DFT results

Task: estimate the HSE06 result for indium-site tungsten neighboring a hydrogen interstitial in indium gallium zinc oxide [P2/m] (ordered alloy structure) (remark: W_In–H_i(+4) may not be converged; shallow levels aren't counted).
Answer: highest stable charge state q_max 4 e

Task: estimate the r2SCAN+rVV10 result for TlBa₆Te₂I₃ [C2/m].
Answer: mean net atomic charge of Tl from Bader analysis -2.15 e, mean net atomic charge of Ba from Bader analysis 1.29 e, mean net atomic charge of Te from Bader analysis -1.47 e and mean net atomic charge of I from Bader analysis -0.89 e

Q: What does r²SCAN give for UCuAsN [P4/nmm]?
A: The imaginary part of the interband dielectric function at 0.5 eV is 35, the imaginary part of the interband dielectric function at 0.75 eV is 21, the imaginary part of the interband dielectric function at 1 eV is 18, the imaginary part of the interband dielectric function at 1.25 eV is 18, the imaginary part of the interband dielectric function at 1.5 eV is 22 and the imaginary part of the interband dielectric function at 2 eV is 24.

Task: estimate the r²SCAN result for HfNbCr [Imma] (remark: metallic, and in good metals electrons carry most of the heat).
Answer: ratio of bulk modulus to shear modulus 2.53, vl 4.39 km/s, transverse sound velocity 2.23 km/s, average speed of sound 2.50 km/s, characteristic Debye temperature Θ 284 K and minimum phonon thermal conductivity 0.72 W/(m K)

Q: What does r2SCAN+rVV10 give for NaBaYBr6 [P-31c]?
A: The formation energy relative to the convex hull is 39 meV atom⁻¹, the E_coh is 4.00 eV atom⁻¹ and the D_calc is 3.80 g cm⁻³.

Task: estimate the HSE06 result for Ag₂SiSe₃ [P2₁/c] (uniaxial strain ∥ [010]: -2.4%).
Answer: calculated E_gap 1.73 eV

Task: estimate the r²SCAN result for tetragonal β-bismuth sesquioxide.
Answer: single-axis rms displacement u_rms (Bi, 298 K) 0.095 Å and single-axis rms displacement u_rms (O, 298 K) 0.123 Å

Q: What does r2SCAN with HSE06 band edges give for an oxygen vacancy in Ba(NO₃)Cl [Pnma] (8d site (0.07, 0.55, 0.35), in equilibrium with the host's decomposition products) (remark: further charges may be stable)?
A: The defect formation energy ΔHD,q (q = +2, EF = EV) is -0.72 eV, the defect formation energy ΔHD,q (q = +1, EF = EV) is -0.29 eV and the defect formation energy ΔHD,q (q = 0, EF = EV) is 1.02 eV.

Q: What does HSE06 + spin-orbit coupling give for Cd₂GeAs₄ [Pnma]?
A: The relaxation-time-normalized electrical conductivity of the undoped crystal at 600 K is 0.0061 ×10¹⁸ per Ω m s and the relaxation-time-normalized electrical conductivity of the undoped crystal at 900 K is 0.10 ×10¹⁸ per Ω m s.

Q: What does r²SCAN give for IrZn₂ [Cmcm]?
A: The imaginary part of the interband dielectric function at 3 eV is 14 and the imaginary part of the interband dielectric function at 5 eV is 11.

Q: What does N12 give for rock salt strontium monoxide [Fm-3m]?
A: The V/N is 16.8 A^3/atom.
In the lab, it shows a volume of 14.99 Å³/atom (diffraction).

Task: estimate the HSE06 result for a random alloy of GaSe0.375S0.625 [P63/mmc].
Answer: Ec(K) − E_VBM 2.37 eV

Q: What does HSE06 give for ScWO₄ [Cmmm]?
A: The formation enthalpy is -2.67 eV atom⁻¹.

Q: What does r²SCAN give for Cu6TiGeSe8 [F-43m]?
A: The Drude plasma frequency is 1.65 eV, the RMS Fermi velocity is 1.55 ×10⁵ m/s and the product of electrical resistivity ρ and carrier mean free path λ is 31.5 ×10⁻¹⁶ Ω m².

Q: What does PBEsol give for Hf₂SnSiO₈ [Cmm2]?
A: The S-wave velocity of the polycrystalline material is 3.833 km/s and the Debye temperature from elastic constants is 570.2 K.

Q: What does r2SCAN+rVV10 give for C₁₀H₁₂ClNO₃ [P2₁]?
A: The electron density-of-states effective mass is 4.8 m₀, the NC (300 K) is 2.6e+20 cm⁻³, the E_CB2 − E_CB1 is 0.19 eV, the valence-band hole effective mass is 20 m₀, the m*_DOS,h is 15 m₀ and the valence-band effective DOS at 300 K is 1.5e+21 cm⁻³.

Q: What does PBEsol give for In₂GaAlSbAs₂P [Cm]?
A: The polycrystalline longitudinal sound velocity is 4.493 km/s, the S-wave velocity of the polycrystalline material is 2.490 km/s and the Debye temperature from elastic constants is 278.2 K.

Q: What does r²SCAN give for Mg8Pd2Si [C2/m]?
A: The real part of the dielectric constant at a wavelength of 633 nm is -13 and the absorptive part ε2 of the complex permittivity for 633 nm light is 24.

Task: estimate the PBEsol result for PbHg₃SSe₃ [P3m1] (-1.5% (0001) biaxial strain).
Answer: V/N 29.6 A^3/atom

Q: What does r²SCAN give for SrRhCuSb₂ [P4/nmm]?
A: The spectral width of the indefinite-permittivity range is 0.00 eV and the absorptive part ε2 of the interband dielectric function averaged from 800 to 2500 nm is 32.

Q: What does r2SCAN's bands fitted to HSE06's (with spin-orbit coupling) give for KPb [I41/acd]?
A: The electronic band gap used (HSE06 hybrid functional, spin-orbit effects included) is 0.77 eV.

Task: estimate the r²SCAN result for MgTa2N4 [Cmcm].
Answer: ratio of bulk modulus to shear modulus 2.34, vl 6.02 km/s, transverse sound velocity 3.14 km/s, average speed of sound 3.52 km/s, characteristic Debye temperature Θ 469 K and minimum phonon thermal conductivity 1.4 W/(m K)

Task: estimate the r2SCAN shifted to the HSE06 gap result for NaAmIrH₆ [F-43m].
Answer: direct-transition absorption coefficient α(589 nm) 19 per μm and maximum theoretical PV efficiency for a 0.5-micrometer-thick absorber (direct absorption only) 32.8 %

Task: estimate the r2SCAN+rVV10 with HSE06 band edges result for a tellurium vacancy in Ba₄In₂Te₂Se₅ [P4/mbm] (Δμ at the growth limit of lowest defect ΔHf) (remark: further charges may be stable).
Answer: defect formation energy at mid-gap 1.17 eV